When the H interstitial in tetragonal strontium scandium oxide (Sr3Sc2O6) [I4/mmm, tetragonal] is calculated with DD-RSH-CAM, the (+1/-1) level relative to the valence band maximum is 3.56 eV and the (+1/-1) level's depth below the conduction band minimum is 1.95 eV. We ran HSE06 on monoclinic V2OH2F2 [C2/c, monoclinic] (applied [010]–[001] shear of +2.4%) and found that its magnetic moment is 0.6 μB per atom. We ran r2SCAN on cubic Ba2LaAsO6 [Fm-3m, cubic] (T = 300 K) and found that its cubic-to-harmonic force ratio in percent at classical thermal displacements is 12, its percentage contribution of four-phonon processes to the scattering of heat-carrying phonons is 19 and its coherence contribution to lattice thermal conductivity in percent is 7. When monoclinic barium silver thorium selenide (Ba2Ag2ThSe5) [C2/m, monoclinic] is calculated with r2SCAN+rVV10, the RMS atomic displacement (Th, a axis, 298 K) is 0.098 Å, the rms displacement of Th along the b axis at 298 K is 0.082 Å, the 298 K rms displacement ⟨u_c²⟩^(1/2) of thorium atoms is 0.099 Å, the RMS atomic displacement (Se, a axis, 298 K) is 0.113 Å, the rms displacement of Se along the b axis at 298 K is 0.104 Å and the 298 K rms displacement ⟨u_c²⟩^(1/2) of selenium atoms is 0.118 Å. We ran r2SCAN+U on CeTiV2O6 [P1] and found that its theoretical E_g (direct) is 0.66 eV. We ran r2SCAN+rVV10 on C9H8AgN5O3S2 [P21] and found that its V_zz at the Ag nucleus is -11.3 ×10²¹ V/m² and its EFG asymmetry (Ag) is 0.76. We ran r2SCAN on hexagonal aluminum tantalum sulfide (AlTa3S6) [P63/mcm, hexagonal] and found that its volume-normalized absorption cross section of a small nanosphere in water (400–700 nm) is 7.7 μm²/μm³ and its volume-normalized absorption cross section of a small nanosphere in water (700–1350 nm) is 0.93 μm²/μm³. We ran r2SCAN on cubic tantalum nickel sulfide (TaNi3S4) [P-43m, cubic] and found that its plasma frequency ω_p is 1.31 eV, its rms band velocity at the Fermi level is 2.08 ×10⁵ m/s, its ρ·λ is 65.7 ×10⁻¹⁶ Ω m² and its current spin polarization is -100 %. When tetragonal niobium molybdenum nitride (NbMoN) [P4/nmm, tetragonal] (ε_biax = +2% in the (001) plane) is calculated with vdW-DF3-opt2, the V/N is 13 A^3/atom. We ran r2SCAN on CrNiRh2 [Pmmm] and found that its position of the reflectivity dip is 430 nm and its reflectivity at the dip is 63 %. We ran DD-RSH-CAM on rhombohedral scandium gallium nitride (ScGaN2) [R-3m, rhombohedral] (+2% axial strain in the [0001] direction) and found that its theoretical minimum direct band gap is 4.069 eV. We ran MACE-MPA-0 (machine-learned potential) on rhombohedral vanadium iron fluoride (VFeF6) [R-3, rhombohedral] and found that its lowest zone-center optical phonon frequency (negative if imaginary) is 37.43 cm-1. We ran r2SCAN on NdPd2Ge [Pnma] and found that its formation energy per atom is -0.9 eV/atom. When monoclinic Li-Co-Ni compound LiCo2Ni8 [C2/m, monoclinic] is calculated with r2SCAN, the formation energy per atom is 0.0 eV/atom. We ran r2SCAN+rVV10 on triclinic AgCuI2Br6 [P-1, triclinic] and found that its E_exfol is 20.3 meV/Å^2, its exfoliation energy per atom is 109 meV per atom and its depth of the monolayer valence band maximum below the vacuum level is 6.54 eV. When Li substituting for Zn in orthorhombic Zn(NH3)CO3 [Pna21, orthorhombic] is calculated with HSE06 (remark: further charges may be stable), the (0/-1) level relative to the valence band maximum is 1.04 eV and the (0/-1) level's depth below the conduction band minimum is 4.77 eV. When In3BN2As2 [Cm] (on the lattice of Ga3BN2As2) is calculated with PET-MAD-S 1.6 (machine-learned potential), the lowest zone-center optical phonon frequency (negative if imaginary) is 47.40 cm-1. When 1T-NbS2 is calculated with r2SCAN+D3(BJ), the a is 3.371 Å, the lattice parameter c is 5.892 Å, the density ρ is 4.496 g/cc, the mean nearest-neighbour distance is 2.473 Å and the average distance from S to its 3 nearest neighbors is 2.473 Å. In experiments on NbS2 (P-3m1), a = 3.42, c = 5.938 Å (film, 293 K, synchrotron powder XRD). In experiments on NbS2 (phase not stated), the density is 4.6 g/cm³. We ran r2SCAN on monoclinic Pb(SH)2 [Pm, monoclinic] and found that its average Pb Bader charge is 1.07 e, its average H Bader charge is -0.01 e and its average S Bader charge is -0.52 e. When triclinic C17H15BrO3S [P-1, triclinic] is calculated with r2SCAN+rVV10, the energy above the convex hull is 208 meV per atom, the atomization energy per atom is 5.00 eV/atom and the density ρ is 1.72 g/cc. When trigonal PbSnTeO6 [P-31c, trigonal] is calculated with r2SCAN, the formation energy per atom is -1.4 eV/atom. We ran r2SCAN+rVV10 on Cs2NaYCl6 [Fm-3m] and found that its V_zz at the Cs nucleus is 0.00 ×10²¹ V/m², its V_zz at the Na nucleus is 0.00 ×10²¹ V/m², its V_zz at the Y nucleus is 0.00 ×10²¹ V/m², its V_zz at the Cl nucleus is 3.24 ×10²¹ V/m², its EFG asymmetry (Cl) is 0.00 and its magnitude of the Cl quadrupole coupling constant is 6.39 MHz. When tetragonal cobalt rhodium zinc germanide (CoRh4Zn2Ge) [P4/mmm, tetragonal] is calculated with r2SCAN, the volume-normalized absorption cross section of a small nanosphere in water (400–700 nm) is 13 μm²/μm³ and the volume-normalized absorption cross section of a small nanosphere in water (700–1350 nm) is 4.3 μm²/μm³. When rhombohedral calcium magnesium silicide (Ca2MgSi3) [R-3m, rhombohedral] is calculated with r2SCAN, the V/N is 20 A^3/atom. We ran r2SCAN on Ti3TaAl2 [P-3m1] and found that its plasma frequency ω_p is 2.99 eV, its rms band velocity at the Fermi level is 2.23 ×10⁵ m/s, its ρ·λ is 13.3 ×10⁻¹⁶ Ω m², its minimum plasma frequency is 2.53 eV, its maximum plasma frequency is 3.73 eV and its resistivity × MFP along the best axis is 9.04 ×10⁻¹⁶ Ω m². When CePaN2Te [I4mm] is calculated with HSE06, the theoretical band gap is 1.6 eV. We ran r2SCAN+SOC on trigonal bismuth telluride (Bi2Te3) [P-3m1, trigonal] (remark: The undoped crystal's own electrons and holes change the coefficient by 10 μV/K or more up to 10¹⁹ per cm³ at 300 K, up to 10²⁰ at 600 K and up to 10²⁰ at 900 K, and the second set's often at heavier doping and lower temperature too. Those values, of which some even have their sign reversed, hang on the gap, and on giving electrons and holes the same relaxation time. r2SCAN usually makes a gap too narrow. HSE06 gives these bands a gap of 0.11 eV) and found that its 300 K thermoelectric power (TEP) without doping is -70 μV/K and its 600 K thermoelectric power (TEP) without doping is -44 μV/K. We ran r2SCAN shifted to the HSE06 gap on monoclinic strontium magnesium beryllium fluoride (SrMgBe2F8) [C2/m, monoclinic] and found that its static refractive index n(0) is 1.37, its ε_inf is 1.88, its optical constant n at 589 nm is 1.38, its long-wavelength birefringence is 0.012, its double refraction for 589 nm light is 0.013 and its reciprocal dispersive power is 130. We ran r2SCAN on a neutral vacant Ge site in tetragonal Be2GeSiAs4 [I-4, tetragonal] (Ge-rich limit) (remark: ends as As on Ge's site beside a vacancy of As) and found that its total moment difference (final − initial) is 0.0 μ_B. We ran HSE06 on CsCuInP6O18 [P-1] and found that its theoretical band gap is 4.5 eV. When tetragonal Sc2FeCuCo4C2 [I4/mmm, tetragonal] is calculated with SOGGA, the formation energy per atom is -0.2 eV/atom. We ran r2SCAN+rVV10 on the NaMgF3 (001)/YFeO3 (100) interface and found that its work of separation is 1.94 J m⁻², its d_min (film–substrate) is 2.00 Å and its interfacial dipole is -0.501 eV.